Calculated properties

tetragonal AgAlSe₂ (space group No. 84) by r2SCAN+rVV10 => slope of E_g versus pressure -96.7 meV/GPa, computed band gap volume deformation potential 1.41 eV, computed direct band gap deformation potential ∂E_g,dir/∂ln V -1.44 eV, bulk modulus 14.6 GPa
orthorhombic Al₄NiRu₃ (space group No. 47), (011)-oriented surface, NiAl-terminated, with RuAl beneath by r2SCAN meta-GGA => WF 4.19 eV
AgGaAl2 (space group C2/c) by r2SCAN meta-GGA => (ρλ)_max (worst transport axis) 8.89 ×10⁻¹⁶ Ω m²
orthorhombic AgLa₂RhZn₄ (space group No. 38) by r2SCAN meta-GGA => average Bader volume per La atom 22.3 Å³, average Bader volume per Rh atom 22.2 Å³, average Bader volume per Ag atom 21.6 Å³, average Bader volume per Zn atom 18.0 Å³
monoclinic HgPd₅ (space group No. 8), (001)-oriented surface, slab: large by RPBE => DFT (RPBE) adsorption energy for H* -0.11 eV, DFT (RPBE) adsorption energy for S* -0.28 eV, DFT-RPBE ΔΔE_ads(H − S) 0.17 eV
orthorhombic O₉P₃Y (space group No. 20) by r2SCAN meta-GGA => conduction-band effective mass 0.55 m_e
orthorhombic GdMnO₃ (space group No. 62) by r2SCAN+U => cell volume per atom 11.7 Å^3/atom; vs measured: volume = 11.59 Å³/atom (diffraction)
CaLaPd5Ge2 (space group P4/mmm) by r2SCAN meta-GGA => 11 component of the elastic stiffness tensor in Voigt notation 138 GPa, 12 component of the elastic stiffness tensor in Voigt notation 78.7 GPa, 13 component of the elastic stiffness tensor in Voigt notation 91.7 GPa, 33 component of the elastic stiffness tensor in Voigt notation 152 GPa, 44 component of the elastic stiffness tensor in Voigt notation 46.9 GPa, 66 component of the elastic stiffness tensor in Voigt notation 26.1 GPa
Sc5RhPt2 (space group Pbam) by r2SCAN meta-GGA => real part of the dielectric function at 633 nm -1.1, imaginary relative permittivity (2nk) at 633 nm 15
hexagonal perovskite BaNiO₃ by r2SCAN+U => spontaneous polarisation 0.0 μC cm⁻²
monoclinic LuO₈RbS₂ (space group No. 13), hole-type charge carriers by HSE06+SOC (remark: The holes are so heavy that they may hop rather than move in bands, which the calculation assumes) => thermoelectric power (TEP) at 900 K with doping of 1e+18 per cubic centimetre 879 μV K⁻¹, thermoelectric power (TEP) at 900 K with doping of 1e+19 per cubic centimetre 681 μV K⁻¹, thermoelectric power (TEP) at 900 K with doping of 1e+20 per cubic centimetre 482 μV K⁻¹, thermoelectric power (TEP) at 900 K with doping of 1e+21 per cubic centimetre 284 μV K⁻¹
chalcopyrite AgInTe₂, missing In atom (VIn) by r2SCAN+rVV10 with HSE06 band edges (remark: further charges may be stable) => (0/1−) charge transition level above the VBM 0.03 eV, (0/1−) charge transition level below the CBM 0.96 eV, (1−/3−) charge transition level above the VBM 0.65 eV, (1−/3−) charge transition level below the CBM 0.34 eV
amorphous ZTO (Sn:Zn = 57:43) by r2SCAN+rVV10 (remark: a learned potential made the glass) => specific mass 6.36 g/cc
gold(110) deposited on barium hexafluorogermanate (112̄0) by r2SCAN+rVV10 => d_min (film–substrate) 2.77 Å, potential step due to the interface dipole 0.203 eV
monoclinic Ag₃AuCu₈O₆ (space group No. 12), temperature: 600, bands: hse06, carriers: electrons, doping: 19 by r2SCAN's bands fitted to HSE06's (with spin-orbit coupling) => band gap used in the calculation (HSE06 with spin-orbit coupling) 1.79 eV
triclinic C₁₇H₁₉ClO (space group No. 2) by r2SCAN meta-GGA => bandgap (r2SCAN, SOC not included) 4.38 eV